Compound; Space group; Case; Functional; Remark; Result; measured
Sr2YSbO6; R-3; -; DFT-r2SCAN; without LO-TO splitting; top zone-centre optical mode 757 1/cm; -
RhCuH₂; No. 166; -; anisotropic Eliashberg theory in PBEsol; -; superconducting critical temperature T_c (anisotropic Migdal–Eliashberg) 2.7 K; -
KRuO₃; No. 167; -; DFT-r2SCAN; -; "theoretical density 4.30 g/cm3; E_hull (compound itself excluded from the hull) 13 meV per atom; atomization energy per atom 4.53 eV/atom"; -
ordered AuCl₀.₅Br₀.₅; No. 109; neutral missing chlorine atom, biaxially strained by -2.4% in the (001) plane, cell of 32 atoms; DFT-PBE; -; "cell spin magnetic moment 1 μ_B; maximum site-projected spin moment 0.112 μ_B"; -
Pb2Hf2N3F3; Pmmm; at 16 GPa; DFT-PBE; -; "maximum first-shell Hf–neighbour separation r_max 2.233 angstrom; ΔV/V_0 -10.04 %"; -
M'-yttrium orthotantalate; -; -; DFT-r2SCAN; -; "frequency of the highest optical mode at q = 0 neglecting LO–TO splitting 815 1/cm; frequency of the most intense Raman mode in the 700–1400 cm⁻¹ range 815 1/cm; Raman efficiency of the most intense line between 700 and 1400 cm⁻¹ 201.3 10⁻⁹ per cm and steradian; combined scattering efficiency of all Raman peaks from 700 to 1400 cm⁻¹ (longitudinal optical phonons omitted) 201.3 10⁻⁹ per cm and steradian; peak area of the strongest Raman mode in the 700–1400 cm⁻¹ region normalized to the area of the entire spectrum 28 %"; highest zone-centre phonon 818 cm⁻¹ (M' (modified monoclinic), powder, Raman-active modes only, Raman spectroscopy)
K₄Na₄Ni₃Ga₄; No. 164; -; r2SCAN+rVV10, for the best-conducting or the mean polarisation; -; E_pl of the lowest plasmon mode (best-conducting or average polarization) 5.10 eV; -
La₂Pt; No. 62; -; DFT-r2SCAN; -; mean atomic volume 28.9 A^3/atom; -
ordered Ge₀.₅Si₀.₅C; No. 115; biaxial ε_∥ = +1%, (100) plane; HSE06@PBE; -; calculated direct band gap 2.594 eV; -
Ca₂MgPN; No. 46; -; DFT-r2SCAN; -; mean atomic volume 18.6 A^3/atom; -
USc₂Zr₂Pt₅; No. 63; -; DFT-r2SCAN; -; mean atomic volume 19.7 A^3/atom; -
6H-SiC; P63mc; started as P63mc (form 2); rev-vdW-DF2; -; calculated direct band gap 3.154 eV; SiC (cubic, F-43m): smallest direct gap 6.0 eV (300 K)
Rb₂BeTiO₄; No. 8; -; r2SCAN+rVV10; -; net magnetization 0.00 μB per atom; -
Sc₃RhAu₂; No. 164; -; PET-OMAD-S (machine-learned potential); -; "G_H 42.03 GPa; Young's modulus (Voigt–Reuss–Hill average) 112.7 GPa; Γ-point frequency of the computational cell's topmost phonon branch 234.0 1/cm; formation energy referenced to the Pm3̄m phases of ScRh and ScAu 33.22 meV per atom; Poisson's ratio ν_H in the Hill approximation 0.341; polycrystalline longitudinal elastic wave velocity v_l 4.229 km s⁻¹"; -
ordered Ga₀.₅Al₀.₅P; No. 160; keeping the GaAlAs₂ lattice; DFT-PBEsol; -; harmonic average of the effective mass of holes over crystal directions 0.207 m₀; -
NiAs-type TiSb; P63/mmc; no spin; DFT-r2SCAN; -; mean atomic volume 22.0 A^3/atom; TiSb (P63/mmc): volume 22.91 Å³/atom (diffraction)
cristobalite-like boron orthophosphate; -; -; DFT-PBEsol; -; calculated bandgap energy 7.31 eV; -
GaSe with 30% InSe, doped with 10^16.5 cm⁻³ Cd, grown at 530 °C with anion share 1; -; -; VASP (PBEsol); -; "log10 of the hole concentration in cm⁻³ 16.46; acceptor depth 0.0520 eV; log10 of the compensating charge density in cm⁻³ 15.2; supersaturation expressed as a chemical potential difference -0.0670 eV"; -
sodium lanthanum disulfide (NaLaS₂); No. 186; -; r2SCAN+rVV10; -; mean atomic volume 25.6 A^3/atom; -
B2 LuZn; No. 221; -; DFT-r2SCAN; -; net magnetization 0.00 μB per atom; -
hcp metallic silver; -; biaxial ε_∥ = +1%, (0001) plane; GFN1-xTB (tight binding); -; "total energy per atom referenced to zero strain 1.409 meV per atom; average in-plane normal stress (+ tensile, − compressive) 1.231 GPa"; -
Cs2PdC2; P-3m1; temperature: 300; PET-OMAD, anharmonic (SCPH) (on a structure that the potential relaxed and DFT didn't); -; "MLIP-based SCPH lowest static phonon frequency of the superlattice at 300 K 15 1/cm; lowest static phonon frequency among unit-cell-doubling modes at 300 K from SCPH using a machine-learning interatomic potential 21 1/cm; lowest static optical phonon frequency at Γ, if that mode is polar (SCPH, ML potential, 300 K) 25 1/cm; anharmonicity metric σ_A (MLFF-based SCPH, T = 300 K) 0.29; MLIP-based SCPH lattice vibrational free energy at 300 K -20.6 meV per atom; lowest temperature of dynamical stability from SCPH with an MLIP 0.0 K"; -
A15 Zr₃Au; -; -; DFT-r2SCAN; -; mean atomic volume 20.9 A^3/atom; volume 20.64 Å³/atom (diffraction)
K₂LiFe₃P₄; No. 72; -; r2SCAN+rVV10; -; "theoretical density 3.16 g/cm3; E_hull (compound itself excluded from the hull) 30 meV per atom; atomization energy per atom 3.74 eV/atom"; -